formula & space group & system & method & remark & result & lab value \\
\hline
hafnium zirconium tantalum nitride (Hf$_2$Zr$_3$TaN$_6$) & C2/m & - & r2SCAN & - & daylight transmittance of a 10 nm film 52 %; spectral width of the hyperbolic regime 0.00 eV; mean imaginary part of the interband dielectric function from 800 to 2500 nm 30 & - \\
yttrium titanium rhodium silicide (Y$_3$Ti$_3$Rh$_9$Si$_2$) & P-62m & - & r2SCAN & - & elastic stiffness C11 277 GPa; elastic stiffness C12 116 GPa; elastic stiffness C13 132 GPa; elastic stiffness C33 251 GPa; elastic stiffness C44 66.0 GPa & - \\
MgZr3O & Cmcm & - & r2SCAN+rVV10 & - & calculated band gap E$_g$ 0.00 eV & - \\
MoBrCl$_3$ & C2/m & - & r2SCAN+D4 & - & modulus of rigidity (G) 9 GPa; Young's modulus 23 GPa & - \\
CaAlSiN3 & P21 & neutral He interstitial, 36-atom cell & HSE06 & - & calculated largest eigenvalue gap in the neighborhood of the Fermi level 4.799 eV; calculated gap between the highest occupied and lowest unoccupied levels 4.799 eV & undoped CaAlSiN3 (alloy, Cmc21): band gap = 5.0 eV \\
barium zinc selenide (BaZnSe$_2$) & Pmc2$_1$ & - & r2SCAN+rVV10 & - & Ba 5p electron count per atom (filled states) 6.0; normalized first moment of the occupied Ba 5p projected density of states about the VBM -12.02 eV; Zn 3d electron count per atom (filled states) 10; normalized first moment of the occupied Zn 3d projected density of states about the VBM -6.41 eV; Se 4p electron count per atom (filled states) 5.3; normalized first moment of the occupied Se 4p projected density of states about the VBM -1.54 eV & - \\
wurtzite AlN & - & defect pair of Zn on the Al site and a N vacancy & r2SCAN & - & association energy for (Zn$_{Al}$-V$_{N}$)$^{+2}$ formed from Zn$_{Al}^{0}$ + V$_{N}^{+2}$ (positive means attraction) 2.24 eV; association energy for (Zn$_{Al}$-V$_{N}$)$^{+1}$ formed from Zn$_{Al}^{-1}$ + V$_{N}^{+2}$ (positive means attraction) 2.07 eV; association energy for (Zn$_{Al}$-V$_{N}$)$^{0}$ formed from Zn$_{Al}^{-1}$ + V$_{N}^{+1}$ (positive means attraction) 1.53 eV; association energy for (Zn$_{Al}$-V$_{N}$)$^{-1}$ formed from Zn$_{Al}^{-1}$ + V$_{N}^{0}$ (positive means attraction) 0.90 eV; association energy for (Zn$_{Al}$-V$_{N}$)$^{-2}$ formed from Zn$_{Al}^{-1}$ + V$_{N}^{-1}$ (positive means attraction) 0.28 eV & - \\
InAl4N5 & Imm2 & -2% biaxial strain in the (001) plane & PBEsol & - & min. optical phonon freq. at Γ (imag. as negative) 111.8 1/cm; mean κ$_{lat}$ (T = 300 K) 83.34 W m⁻¹ K⁻¹; mean κ$_{lat}$ of the monoisotopic crystal at T = 300 K 83.66 W m⁻¹ K⁻¹ & - \\
C$_{28}$Cl$_{14}$O$_6$ & P2$_1$/c & - & rVV10 & - & average Cl-site bond length (first coordination sphere) 1.726 Å & - \\
gadolinium ruthenium silicide (GdRu$_2$Si) & Cmcm & - & r2SCAN & - & modulus of rigidity (G) 52 GPa; Young's modulus 141 GPa & - \\
erbium titanium germanide (ErTiGe) & P4/nmm & - & PBEsol & - & volume 20.4 Å³ per atom & volume = 20.22 Å³/atom (diffraction) \\
intermetallic NbV$_3$Ni$_8$ & Immm & -0.5% biaxial strain in the (001) plane & r2SCAN & - & volume 11.6 Å³ per atom & - \\
TaRhGe & F-43m & - & r2SCAN & - & electron effective mass m* 0.29 m_e & - \\
BaTe$_3$O$_7$ & P2$_1$/c & (11-2)-oriented surface & r2SCAN & - & surface energy σ 0.43 J m-2 & - \\
intermetallic TiIrPtGa & I-4m2 & - & r2SCAN & - & Ti 3d electron count per atom (filled states) 2.8; occupied Ti 3d band centre relative to E$_F$ -3.08 eV; Ir 5d electron count per atom (filled states) 8.0; occupied Ir 5d band centre relative to E$_F$ -3.51 eV; Pt 5d electron count per atom (filled states) 8.9; occupied Pt 5d band centre relative to E$_F$ -4.58 eV & - \\
amorphous hafnium lutetium oxynitride (Hf$_{0.8}$Lu$_{0.2}$O$_{0.76}$N$_{0.76}$) & - & - & r2SCAN+rVV10 & a learned potential made the glass & dens. 10.0 g/cc & - \\